Experimental results

Researchers measured TlSb3F18 (P-3, Z = 2, 200 K, diffraction) and found that its volume of the unit cell is 659 Å³.
Researchers measured In2S3 (I41/amd, Z = 16, 293 K, diffraction) and found that its volume of the unit cell is 1879 Å³.
Researchers measured La2O2S (hexagonal, P-3m1, Z = 1) and found that its volume of the unit cell is 98.67 Å³.
When La(OH)3 (hexagonal, P63/m, 14 atoms per cell, powder XRD) is measured, the volume of the unit cell is 142.5 Å³.
Researchers measured NdB4 (UB4 type, P4/mbm, Z = 4) and found that its volume of the unit cell is 214.2 Å³.
Researchers measured Si (Fd-3m, 8 atoms per cell, 298 K) and found that its volume of the unit cell is 159.2 Å³.
When Rb2OsBr6 (Fm-3m, 36 atoms per cell) is measured, the volume of the unit cell is 1122 Å³.
When Co2TiO4 (cubic spinel, Fd-3m, Z = 8, ceramic, slowly cooled from 1000 C, X-ray diffraction) is measured, the volume of the unit cell is 603.4 Å³.
When GdFe2 (MgCu2 type, Fd-3m, 24 atoms per cell, powder, X-ray diffraction) is measured, the volume of the unit cell is 410.2 Å³.
Researchers measured K2C2 (I41/acd, 32 atoms per cell, 10 K, powder X-ray diffraction) and found that its volume of the unit cell is 831.9 Å³.
Researchers measured H4C3N (P21/c, 32 atoms per cell, 20 K, diffraction) and found that its volume of the unit cell is 291.1 Å³.
When CuMnAs (orthorhombic, Pnma, 12 atoms per cell) is measured, the volume of the unit cell is 186.1 Å³.
When Ce5Sn3Ag (Hf5Sn3Cu type, P63/mcm, Z = 2, X-ray diffraction) is measured, the volume of the unit cell is 537.1 Å³.
Researchers measured Eu2In (Pnma, Z = 4, diffraction) and found that its volume of the unit cell is 427.6 Å³.
When Gd2InCu2 (P4/mbm, 10 atoms per cell, polycrystal, powder X-ray diffraction) is measured, the volume of the unit cell is 215.6 Å³.
Researchers measured Mn3O4 (tetragonal spinel, I41/amd, Z = 4, 298 K, synchrotron powder XRD) and found that its volume of the unit cell is 314.5 Å³.
Researchers measured Ba2ThS6 (P42/nmc, Z = 2, 100 K, diffraction) and found that its volume of the unit cell is 480.2 Å³.
Researchers measured HfNCl (beta (SmSI-type), R-3m, hexagonal axes, 18 atoms per cell, hexagonal setting, powder XRD) and found that its volume of the unit cell is 307.6 Å³.
When PuGa2 (P6/mmm, Z = 1) is measured, the volume of the unit cell is 64.39 Å³.
Researchers measured NaCuUSe3 (Cmcm, Z = 4, single crystal, single-crystal X-ray diffraction) and found that its volume of the unit cell is 575.3 Å³.
Researchers measured CoSi (P213, 8 atoms per cell, single crystal, X-ray diffraction) and found that its volume of the unit cell is 87.12 Å³.
Researchers measured Ba4Ru3O10 (Cmce, Z = 4, 10 K, neutron powder diffraction) and found that its volume of the unit cell is 997.9 Å³.
When NaScCl4 (Pbcn, Z = 4, diffraction) is measured, the volume of the unit cell is 612.4 Å³.
Researchers measured RbEuO2 (R-3m, hexagonal axes, Z = 3, diffraction) and found that its volume of the unit cell is 215.8 Å³.